{"formula": "Bi2Sn2S5", "sg": "P-3m1", "xc": "r²SCAN and r²SCAN+rVV10", "static dielectric constant ε0": 217.0}
{"formula": "Na2LiTiF6", "sg": "P21/c", "xc": "r²SCAN+U", "site-resolved magnetic moment (Ti) [μB]": 0.71}
{"formula": "CmHCl2", "sg": "R3m", "xc": "r²SCAN+rVV10", "average on-site force constant of Cm [N/m]": 187, "averaged H self-IFC [N/m]": 73, "averaged Cl self-IFC [N/m]": 74}
{"formula": "MgCd2ZnO4", "sg": "Imma", "xc": "r²SCAN with HSE06 band edges", "p-type doping limit above the VBM [eV]": 0.49, "depth of the n-type pinning level below EC [eV]": -0.79}
{"formula": "LiTlCl2", "sg": "Cmcm", "case": "-3% (010) biaxial strain", "xc": "r2SCAN meta-GGA", "volume per atom [Å³ per atom]": 24.9}
{"formula": "Pt6CuSn", "sg": "Fm-3m", "case": "(110) surface", "xc": "r2SCAN meta-GGA", "vacuum work function [eV]": 4.89}
{"formula": "MgAg3Sn2", "sg": "Cmcm", "xc": "r2SCAN meta-GGA", "ρ × λ (worst axis) [×10⁻¹⁶ Ω m²]": 18.9}
{"formula": "CuGeAsTe(10-11) surface", "sg": "R3m", "case": "a half-occupied layer of Cu termination above Te and, on the other side, a half-occupied layer of Cu termination above As", "xc": "r²SCAN+rVV10", "averaged surface energy E_surf [J m⁻²]": 0.59, "average of the principal surface stresses (mean of both faces, tension positive) [N/m]": 1.4}
{"formula": "Mg8Ti3NbCO7N4", "sg": "P3m1", "xc": "r2SCAN meta-GGA", "ρ [g/cc]": 4.41, "decomposition energy (negative if stable) [meV atom⁻¹]": 25, "crystal binding energy relative to isolated atoms [eV per atom]": 5.72, "DOS at EF [per eV per atom]": 0.13}
{"formula": "BiSbTeSe2", "sg": "R3m", "xc": "r²SCAN and r²SCAN+rVV10", "ion-clamped dielectric constant": 21.1, "vibrational part of the static dielectric constant": 55.5, "RI": 4.59, "birefringence Δn": 1.126, "reflectance R (hν < Eg)": 0.413, "electronic polarizability αe [Å³ per formula unit]": 31.1, "experiment": "BiSbTeSe2 (alloy, R-3m): electronic permittivity = 35 (in the basal plane, infrared reflectance and interference fringes)"}
{"formula": "melt-quenched amorphous Co81P19 (at.%)", "xc": "r2SCAN meta-GGA", "remark": "a learned potential made the glass", "mass density [g/cc]": 8.163, "mean coordination": 11.95, "bond length (mean) [Å]": 2.481, "ΔE_form [eV per atom]": -0.084}
{"formula": "Sr2CaI6", "sg": "P-62m", "xc": "AK13", "remark": "doubtful", "orientationally averaged effective hole mass (harmonic average) [m₀]": 4.212}
{"formula": "BeGa2Te4", "sg": "I-4", "xc": "r²SCAN shifted to the HSE06 gap + SOC", "refractive index perpendicular to the c axis at 589 nm": 3.51, "refractive index along the c axis at 589 nm": 3.43}
{"formula": "η-carbide-type Mo3Fe3N", "xc": "r2SCAN meta-GGA", "size of the N NMR quadrupolar coupling CQ [MHz]": 0.070, "position of the highest-frequency peak in the nitrogen NQR spectrum [MHz]": 0.053}
{"formula": "ordered In0.75Ga0.25Sb", "sg": "Amm2", "xc": "PET-MAD-S 1.6+D3(BJ) (machine-learned potential)", "minimum optical phonon frequency ω_min at the Γ point (imaginary modes negative) [cm^-1]": 34.28, "Tr(κL)/3 at 300 K [W/mK]": 11.08, "isotropic average of the lattice thermal conductivity tensor at 300 K in the absence of isotopic disorder [W/mK]": 11.14}
{"formula": "Pt4Ge2Bi3", "sg": "C2/m", "xc": "r2SCAN meta-GGA", "L*": 82, "redness (a*)": 0.00, "b* (CIELAB color)": 2, "chroma C*": 2}
{"formula": "CsAlMo2O8", "sg": "P-3m1", "xc": "r2SCAN meta-GGA", "remark": "has imaginary modes; without LO-TO splitting", "maximum zone-center phonon frequency (no LO-TO splitting) [cm^-1]": 1015}
{"formula": "vacancy-ordered double perovskite Cs2SnBr6", "sg": "Fm-3m", "case": "based on the r²SCAN-rVV10 crystal structure", "xc": "r²SCAN+rVV10 with independent particles and HSE06's gap, where absorption reaches 1 per μm", "theoretical optical band gap [eV]": 2.77}
{"formula": "Y4C7(100) surface", "sg": "P21/c", "case": "C termination above C (out of YC), Y (out of YC), C, 2 Y, C, C (out of YC), Y (out of YC) and 2 C, from the bulk band edges", "xc": "r2SCAN meta-GGA", "surface EA [eV]": 3.04}
{"formula": "CoPdF6", "sg": "R-3", "xc": "r²SCAN+U", "volume per atom [Å³ per atom]": 12.1}
{"formula": "CaGaSbO5", "sg": "C2/c", "xc": "r2SCAN meta-GGA", "highest polar longitudinal optical phonon frequency [cm^-1]": 815}
{"formula": "LaCrC2", "sg": "Amm2", "case": "P = 2 GPa", "xc": "PBEsol+DMFT", "largest paramagnetic-state d-shell local moment at long times [μB]": 0.992, "largest instantaneous d-shell magnetic moment [μB]": 2.196, "quasiparticle mass enhancement factor m*/mb": 1.934}
{"formula": "Cs2MnV2O6Br2", "sg": "Cmm2", "xc": "r²SCAN+U", "theoretical bandgap energy [eV]": 2.24}
{"formula": "Eu2CmTaO6", "sg": "P21/c", "xc": "r2SCAN meta-GGA", "crystal binding energy relative to isolated atoms [eV per atom]": 6.64, "ρ [g/cc]": 9.53, "total magnetic moment [μB per formula unit]": 7, "spin-orbit-corrected formation energy per atom [eV per atom]": -3.063}
{"formula": "Ag2CrF8", "sg": "P-1", "xc": "r²SCAN+U and HSE06", "remark": "has imaginary modes", "ion-clamped dielectric constant": 4.12, "RI": 2.03, "birefringence Δn": 0.682, "reflectance R (hν < Eg)": 0.116, "electronic polarizability αe [Å³ per formula unit]": 17.0, "highest polar longitudinal optical phonon frequency [cm^-1]": 719}
{"formula": "TaIr2", "sg": "Fd-3m", "case": "at the lattice parameters of TaCo2", "xc": "SevenNet-l3i5 (machine-learned potential)", "Hill shear modulus [GPa]": 206.8, "Hill Young's modulus EH [GPa]": 558.2, "elastic modulus C11 [GPa]": 766.9, "elastic modulus C12 [GPa]": 542.7, "elastic modulus C44 [GPa]": 311.4, "isotropic Poisson ratio (VRH)": 0.349}
{"formula": "BaCaMgSbP", "sg": "Cmc21", "case": "electrons", "xc": "r²SCAN + SOC", "remark": "The undoped crystal's own electrons and holes change the coefficient by 10 μV/K or more up to 10¹⁸ per cm³ at 900 K, and the second set's often at heavier doping and lower temperature too. Those values hang on the gap, and on giving electrons and holes the same relaxation time. r2SCAN usually makes a gap too narrow. HSE06 gives these bands a gap of 1.19 eV", "Seebeck coefficient S at T = 900 K and doping concentration 1e+18 cm⁻³ [μV K⁻¹]": -528, "Seebeck coefficient S at T = 900 K and doping concentration 1e+19 cm⁻³ [μV K⁻¹]": -360, "Seebeck coefficient S at T = 900 K and doping concentration 1e+20 cm⁻³ [μV K⁻¹]": -177, "Seebeck coefficient S at T = 900 K and doping concentration 1e+21 cm⁻³ [μV K⁻¹]": -63}
{"formula": "CuSeO3·2H2O", "sg": "P212121", "xc": "r2SCAN meta-GGA", "energy above the ground-state hull [meV atom⁻¹]": 0.0, "crystal binding energy relative to isolated atoms [eV per atom]": 3.66, "ρ [g/cc]": 3.37, "experiment": "density = 3.35 g/cm³ (chalcomenite, single crystal, specific gravity)"}
{"formula": "YTa2Ru3", "sg": "P4/mmm", "xc": "LAK", "ΔEf [eV per atom]": -0.51}
{"formula": "TiSb", "sg": "Cmcm", "xc": "r2SCAN meta-GGA", "DOS at EF with SOC [per eV per atom]": 0.57}
{"formula": "BaSr3Ge2", "sg": "Pmc21", "xc": "r2SCAN meta-GGA", "pressure derivative of the band gap [meV/GPa]": -33.6, "theoretical volume deformation potential of the band gap aV [eV]": 0.97, "theoretical derivative of the smallest direct gap with respect to ln V [eV]": 0.97, "incompressibility K [GPa]": 28.8}
{"formula": "K3AgZr2Se6", "sg": "C2/m", "xc": "r²SCAN+rVV10", "energy above the ground-state hull [meV atom⁻¹]": 28, "crystal binding energy relative to isolated atoms [eV per atom]": 4.24, "ρ [g/cc]": 4.63}